Computed values

formula	space group	system	functional	remark	result	measured
SnWO4	C2	-	DFT (r2SCAN)	-	net moment 0.00 μB per atom	-
CPb<sub>2</sub>Sc<sub>2</sub>Y<sub>2</sub>	I4/mmm	-	DFT (r2SCAN)	-	density 7.01 g/cm³; energy above competing phases -98 meV/atom; cohesive energy 5.10 eV/atom; states at Fermi level 0.05 per eV per atom	-
Tl3SbS3	R3m	-	HSE06@PBE	-	theoretical smallest direct gap 1.775 eV	-
BeCu<sub>4</sub>Se<sub>4</sub>	P-42m	-	DFT (r2SCAN)	-	density 5.97 g/cm³; energy above competing phases 110 meV/atom; cohesive energy 3.52 eV/atom; states at Fermi level 0.52 per eV per atom	-
zinc-blende GaN	F-43m	-	DFT-PBE	without LO-TO splitting	top optical phonon 518 cm⁻¹	highest zone-centre phonon = 552 cm⁻¹
Br<sub>6</sub>MnRb<sub>2</sub>	P-3m1	-	r2SCAN+U	-	largest atomic moment 3.59 μB; magnetisation 0.00 T; lead of parallel spins over the best other order -7 meV per magnetic atom	-
KP<sub>4</sub>Pt<sub>3</sub>	P6/mmm	-	DFT (r2SCAN)	-	highest vibration at Γ, without the longitudinal shift 569 cm⁻¹; lowest optical vibration -122 cm⁻¹	-
Mg<sub>4</sub>MnO<sub>5</sub>	I4/m	double counting: following, kelvin: 600	PBEsol+DMFT at 600 K, paramagnetic	-	gap of the paramagnet by DMFT 4.0 eV; paramagnet's largest lasting local moment along one axis by DMFT 4.8 μB; largest instantaneous local moment along one axis by DMFT 4.85 μB	-